Electron carriers in H6 Mg2 Os1 in Fm-3m, no. 225 was studied in r²SCAN with spin–orbit coupling, where its Seebeck coefficient (1e+18 cm⁻³ doping, 600 K) equals -687 μV/K, its Seebeck coefficient (1e+19 cm⁻³ doping, 600 K) equals -489 μV/K, its Seebeck coefficient (1e+20 cm⁻³ doping, 600 K) equals -292 μV/K and its Seebeck coefficient (1e+21 cm⁻³ doping, 600 K) equals -111 μV/K.
Within r²SCAN with spin–orbit coupling, Cu2 Hf1 Se3 in C2/m, no. 12 (remark: The undoped crystal's own electrons and holes change the coefficient by 10 μV/K or more up to 10¹⁸ per cm³ at 600 K and up to 10¹⁹ at 900 K, and the second set's often at heavier doping and lower temperature too. Those values, of which some even have their sign reversed, hang on the gap, and on giving electrons and holes the same relaxation time. r2SCAN usually makes a gap too narrow) is found to have a Seebeck coefficient S of the undoped material in its most conductive direction at 600 K of -130 μV/K, a Seebeck coefficient S of the undoped material in its most conductive direction at 900 K of -148 μV/K, a Seebeck coefficient S of the undoped material at 600 K along the axis of second-highest conductivity of -405 μV/K and a Seebeck coefficient S of the undoped material at 900 K along the axis of second-highest conductivity of -260 μV/K.
ordered In₀.₇₅Al₀.₂₅P in R3m, no. 160 (shear strain of +0.75% between the [11-20] and [0001] directions) was studied in r2SCAN meta-GGA, where its lowest Γ-point phonon frequency excluding acoustic modes (imaginary reported as negative) equals 47.01 cm⁻¹.
Mn1 Se4 Zr1 in C2/m, no. 12 (absolute temperature 600 K) was studied in r²SCAN+rVV10, where its median speed of heat-carrying phonons along the highest-κ direction equals 2.0 km/s and its median lifetime of the phonons responsible for heat conduction along the easiest heat-flow direction equals 6.1 ps.
Within rSCAN, Mo1 Ni1 Ru1 W1 in Pmm2, no. 25 is found to have a DOS within ~0.2 eV of EF of 0.928 states/eV per atom and a mean carrier speed at the Fermi energy of 3.557 10⁵ m/s.
Cr1 Fe1 O6 Te1 in P-42₁m, no. 113 (temperature: 300) was studied in r2SCAN meta-GGA, where its 4-phonon to total scattering rate ratio for heat-carrying modes (phonon BTE, r2SCAN, 300 K) equals 2.7 % and its mean free path above which phonons carry half of the heat at 300 K (Boltzmann transport, r²SCAN) equals 96.9 nm.
Within HSE06 hybrid DFT, O5 P1 W1 in P2₁2₁2₁, no. 19 is found to have a maximum absolute site-projected moment within W spheres of 0.38 Bohr magnetons.
Electrons in Sr3SiO in Imma was studied in r²SCAN with spin–orbit coupling (remark: The undoped crystal's own electrons and holes change the coefficient by 10 μV/K or more up to 10¹⁸ per cm³ at 600 K and up to 10¹⁹ at 900 K, and the second set's often at heavier doping and lower temperature too. Those values hang on the gap, and on giving electrons and holes the same relaxation time. r2SCAN usually makes a gap too narrow. HSE06 gives these bands a gap of 0.58 eV), where its Seebeck coefficient (1e+18 cm⁻³ doping, 600 K) equals -307 μV/K, its Seebeck coefficient (1e+19 cm⁻³ doping, 600 K) equals -274 μV/K and its Seebeck coefficient (1e+20 cm⁻³ doping, 600 K) equals -119 μV/K.
Within r2SCAN meta-GGA, Mg2 Rh3 Sn2 in R-3m, no. 166 is found to have a bare Drude plasma energy of 4.96 eV, a smallest eigenvalue of the unscreened plasma frequency tensor of 3.31 eV, a lowest volume plasmon energy Ep of 15.85 eV, a −ε1/ε2 at 633 nm of 0.31, a fraction of incident sunlight absorbed by an opaque specimen of 42 % and a visible light transmittance of a 10 nm film of 34 %.
Within HISS, Cs2 Fe1 Se2 in Ibam, no. 72 (remark: doubtful) is found to have an effective mass of electrons of 0.44 m_0.
As2 Bi1 Sr4 in I-42d, no. 122 was studied in r²SCAN+rVV10, where its bare Drude plasma energy equals 1.66 eV, its lowest volume plasmon energy Ep equals 12.51 eV, its fraction of incident sunlight absorbed by an opaque specimen equals 71 %, its visible light transmittance of a 10 nm film equals 75 %, its width of the energy range where the principal components of Re ε differ in sign equals 0.00 eV and its average interband contribution to Im(ε) in the 800–2500 nm range equals 7.4.
The Pb_Tl defect in Ag1 Te1 Tl1 in Pnma, no. 62 (in the growth limit that most favours this defect) was studied in r²SCAN+rVV10 with HSE06 band edges, where its formation energy (EF = Eg/2) equals 0.69 eV.
Within r2SCAN meta-GGA, Cu6Se2S in C2/m is found to have a reflectance at a wavelength of 450 nm of 38 %, a reflectance at a wavelength of 550 nm of 42 %, a reflectance at a wavelength of 633 nm of 40 % and a reflectance at a wavelength of 650 nm of 40 %.
Within r2SCAN meta-GGA, Mn2Zn3Al3 in Pmmm is found to have a volume of 13.9 Å³/atom.
Within HSE06 hybrid DFT, La on Hf's site next to Sc on Hf's site in HfZrO4 in Pc (an ordered alloy) (remark: the host may rearrange around La_Hf–Sc_Hf(0)) is found to have a metastable E(−/0) - E_VBM of 1.54 eV and a metastable E_CBM - E(−/0) of 4.05 eV.
Co1 Pd1 in Pmma, no. 51 (+1.5% equibiaxial strain in (001)) was studied in DFT-LDA, where its net magnetization equals 1.10 Bohr magnetons per atom. In experiments on unstrained Co1 Pd1 (alloy, Fm-3m), the saturation moment per atom is 1.165 μB (magnetic induction).
Within HSE06 hybrid DFT, C2 N1 V1 W2 in Amm2, no. 38 is found to have a volume of 9.7 Å³/atom.
Ag1 Au4 Sb1 in Cmmm, no. 65 was studied in r2SCAN meta-GGA, where its real dielectric function ε1(633 nm) equals -12 and its optical dielectric constant (imaginary part, 633 nm) equals 24.
Within HSE06 with spin–orbit coupling, thallium indium sulfide in R-3m, no. 166 is found to have a S (undoped, τ ∝ 1/DOS, 600 K) of 127 μV/K and a S (undoped, τ ∝ 1/DOS, 900 K) of 110 μV/K.
Ir1 Pt1 Sn4 in P4/mmm, no. 123 was studied in SG4, where its lowest Γ-point phonon frequency excluding acoustic modes (imaginary reported as negative) equals 88.69 cm⁻¹.
Within r²SCAN+U shifted to the HSE06 gap, BiMg30NiO32 in Pmmm is found to have a theoretical onset–gap separation (E_onset − E_gap) of 2.79 eV, a direct optical absorption onset E_onset at 10 μm⁻¹ of 5.42 eV, an optical absorption coefficient for vertical transitions at a wavelength of 589 nm of 0.00 per μm and a theoretical maximum power conversion efficiency of a 0.5 μm thick solar cell from direct absorption of 3.2 %.
Within SevenNet-0 (machine-learned potential), Mn3 Sn1 in Pm-3n, no. 223 (remark: not the ground state) is found to have a relative energy E_rel (reference: P63/mmc structure) of 49.16 meV atom⁻¹.
glassy Ta₂O₅-doped TeO₂ (11.1 mol% Ta₂O₅) was studied in r²SCAN+rVV10 (remark: a learned potential made the glass), where its electronic dielectric constant equals 4.58 and its static dielectric constant ε0 equals 24.0.
Within r²SCAN+rVV10, Bi3 Se1 Te2 in P-3m1, no. 164 (remark: metallic, and in good metals electrons carry most of the heat) is found to have a Pugh ratio (K/G) of 1.73, a P-wave velocity VP of 2.72 km/s, a transverse sound velocity of 1.55 km/s, an average sound speed v_avg of 1.73 km/s, a Debye temp. of 160 K and a theoretical minimum κL of 0.31 W m-1 K-1.